DFT results

Crystal & Space group & Case & measured & Method & Remark & Result \\
\hline
LaPd5 & P6/mmm & (10-12) surface & - & PBEsol & - & electron work function 4.26 eV \\
SrY2O4 & Fd-3m & La on Sr's site & - & r2SCAN with HSE06 band edges & further charges may be stable & number of unpaired electrons in the +1 charge state 0.00; number of unpaired electrons in the 0 charge state 1 \\
Cu3(SeO3)2Br2 & C2/m & at 300 K & - & r2SCAN+rVV10 & - & median phonon mean free path for heat conduction 17 nm; median group velocity of heat-carrying phonons 2.2 km s⁻¹; median phonon lifetime (heat-carrying modes) 5.6 ps \\
ReTe2Cl12 & P-1 & - & ReTe2Cl12 (R-3): volume 28.20 Å³/atom (diffraction) & r2SCAN+rVV10 & - & volume 26.9 Å3/atom \\
MgYCuAsP & P3m1 & 2 + 2 superlattice & - & vdW-DF2 & - & E$_f$ -0.88 eV/atom \\
ZrVCl6 & P-31c & - & - & r2SCAN+U+rVV10 & - & convex hull distance ΔE$_{hull}$ 0.0 meV atom⁻¹; ρ 2.99 g/cm^3 \\
MgZn3Te4 & I-42m & - & - & strained cells' stresses (r2SCAN) & - & P-wave modulus M as provided to AMSET 74 GPa \\
Br$_2$TeTl$_4$ & I$\bar{4}$2d & - & - & r2SCAN+rVV10 shifted to the HSE06 gap & - & static index of refraction (electronic only) 2.87; optical permittivity ε$_{opt}$ 8.26; index of refraction n for 589 nm light 3.40; long-wavelength birefringence 0.110; refractive-index anisotropy at 589 nm 0.092; direct absorption edge (α = 1 μm⁻¹) 1.82 eV \\
Lu$_2$O$_7$Zr$_2$ & C2/m & - & - & r2SCAN & - & m$_e$* (DOS) 0.51 m_e; effective density of states at the conduction band edge at room temperature 9e+18 per cm³; ΔE to next CB 0.61 eV; hole effective mass m$_h$* 3.1 m_e; valence-band density-of-states effective mass 3.4 m_e; effective density of states for holes at room temperature 1.6e+20 per cm³ \\
Y5In3 & P63/mcm & - & - & r2SCAN & - & principal EFG component V$_{zz}$ at the In site 15.5 ×10²¹ V/m²; In quadrupolar asymmetry parameter η$_Q$ 0.22; unsigned quadrupole coupling constant (QCC) of In 289 MHz; position of the highest-frequency peak in the indium NQR spectrum 48.0 MHz \\
CsI$_6$Ta & C2/c & - & - & r2SCAN+rVV10 shifted to the HSE06 gap & - & theoretical absorption onset relative to the band gap 0.08 eV; direct absorption edge (α = 10 μm⁻¹) 1.89 eV; α$_{direct}$ at λ = 589 nm 24 per μm; maximum theoretical PV efficiency for a 0.5-micrometer-thick absorber (direct absorption only) 27.6 % \\
Br$_4$CuKRb & P2$_1$/m & - & - & r2SCAN+U+rVV10 & - & E$_f$ -1.31 eV/atom \\
K2EuSiSe5 & P21/c & - & - & HSE06+D3 & - & a 11.474 angstrom; cell length b 9.656 angstrom; lattice constant c 8.735 angstrom; lattice parameter β 91.86 ° \\
Br$_6$MoTl$_2$ & I4/m & - & - & r2SCAN+U+rVV10 & - & convex hull distance ΔE$_{hull}$ 19 meV atom⁻¹; ρ 6.00 g/cm^3; formation energy E$_f$ calculated with spin–orbit coupling (SOC) -0.796 eV/atom \\
Sc2S3 & Fddd & Mg on Sc's site, site 16g at 0.12 0.12 0.38 & - & HSE06 & - & E(-1/0) - E$_{VBM}$ 0.02 eV; E$_{CBM}$ - E(-1/0) 1.97 eV \\
SnMoO2 & C2/m & (11-1) surface, ending in O over SnMo & - & r2SCAN+rVV10 & - & azimuthally averaged tensile surface stress 0.1 N/m \\